Simulation summary

compound	space group	system	lab value	method	result
natalyite (NaVSi2O6)	-	-	volume = 10.67 Å³/atom (296 K, diffraction)	r2SCAN+U	volume 10.7 Å^3/atom
Ag2GaIO6	R-3	-	-	HSE	calculated bandgap energy 0.86 eV
Nb4AlGeC2	P-6m2	-	-	r²SCAN	bulk modulus B 189 GPa
Na3Mg2SbS6	C2/m	-	-	r²SCAN	volume 20.1 Å^3/atom
3C-SiC	F-43m	vacancy-mediated sulfur diffusion on the silicon sublattice, q=+1, unpaired electrons: 1	-	HSE	migration barrier for 3D percolation 6.13 eV; maximum saddle-point energy of jumps in which the solute moves 1.81 eV
Ruddlesden-Popper K3Mn2F7	-	-	-	r2SCAN+U	site magnetic moment (max.) 4.22 μB; magnetisation μ_0M 0.00 T; FM stabilisation energy against the most favourable competing order -28 meV per magnetic atom
Ga4Sb3As	I-42m	(101) surface, ending in half a plane of Sb over Ga	-	r2SCAN+rVV10	calculated E_gap at the surface 0.51 eV
Fm-3m Pd(100) on Cmcm TaB(111)	-	-	-	r2SCAN+rVV10	work of separation per unit area 4.96 J m-2; minimum atom–atom distance between film and substrate 2.08 Å; work function of the film minus that of the substrate 0.781 eV